Calculated properties

* Rh3MoMg2 (P4/mmm, #123): DFT (r2SCAN) Mo quadrupolar coupling constant C_Q (absolute value) 1.06 MHz, highest zero-field quadrupole resonance frequency of the Mo nuclei 0.319 MHz
* AcKPo2 (R-3m, #166): r²SCAN+rVV10 volume per atom 43 Å³/atom
* VIn3Mg2S8 (R-3m, #166): DFT (r2SCAN) elastic constant C11 123 GPa, elastic constant C12 57.2 GPa, elastic constant C13 47.2 GPa, elastic constant C33 127 GPa, elastic constant C44 23.6 GPa, elastic constant C14 10.4 GPa
* WVSb4 (Cm, #8): AM05 volume per atom 21 Å³/atom
* Hg7S4Te3 (R3m, #160): PET-OMat-S (machine-learned potential) lowest zone-centre optic mode frequency (negative when imaginary) 14.26 cm^-1
* Sr3Ti2O5F4 (I4/mmm): r²SCAN shifted to the HSE06 gap E_onset (direct absorption, α = 1/μm) 3.79 eV, theoretical absorption edge offset above E_g 0.70 eV, E_onset (direct absorption, α = 10/μm) 4.66 eV, direct-transition absorption coefficient α(589 nm) 0.00 per μm, theoretical maximum power conversion efficiency of a 0.5 μm thick solar cell from direct absorption 0.2 %
* stannite CdCu2GeSe4, (001) surface plane, outermost layer half a plane of Cu, subsurface 2 Se, from the bulk band edges: DFT (r2SCAN) surface EA 4.7 eV
* W4BC (P2/c), 1 + 1 superlattice: DFT (PBEsol) formation energy per atom -0.1 eV atom⁻¹
* ScCoRbCl6 (C2, #5): r²SCAN+U+rVV10 theoretical minimum direct band gap 3.55 eV
* Sb2Se3 (C2/m, #12): r²SCAN+rVV10 ratio of bulk to shear moduli (K/G) 1.55, longitudinal sound velocity v_L 3.02 km s⁻¹, v_t 1.78 km s⁻¹, average acoustic velocity 1.97 km s⁻¹, Debye temperature 194 K, amorphous limit of the lattice thermal conductivity 0.40 W/m-K [lab value: Sb2Se3 (Pnma): Debye temperature 177.1 K (calorimetric, PPMS relaxation calorimetry)]
* BaSi2O5 (C2/c), at 300 K: DFT (r2SCAN) median phonon group velocity (heat-carrying modes, κ_max direction) 1.8 km s⁻¹
* ScRhCuAl (F-43m), (110) surface, 6.5 Å film: DFT (PBEsol) work function φ 4.1 eV
* Y8CP3Se4 (R-3m): DFT (r2SCAN) N(E_F) 0.31 per eV per atom
* Bi2In2Y5 (Cmce, #64): r²SCAN+rVV10 average atomic basin volume of yttrium from Bader analysis 18.6 Å³, average atomic basin volume of indium from Bader analysis 38.8 Å³, average atomic basin volume of bismuth from Bader analysis 45.8 Å³
* PbInCuTe3Se (P1, #1): PET-OMAD-S (machine-learned potential) volume per atom 31 Å³/atom
* MgHgSn2As4 (I-4), holes: HSE06 + SOC maximum power factor divided by relaxation time at 300 K with a Seebeck coefficient magnitude of at least 100 μV/K 6.1 ×10¹⁰ W/(m K² s), maximum power factor divided by relaxation time at 600 K with a Seebeck coefficient magnitude of at least 100 μV/K 27 ×10¹⁰ W/(m K² s)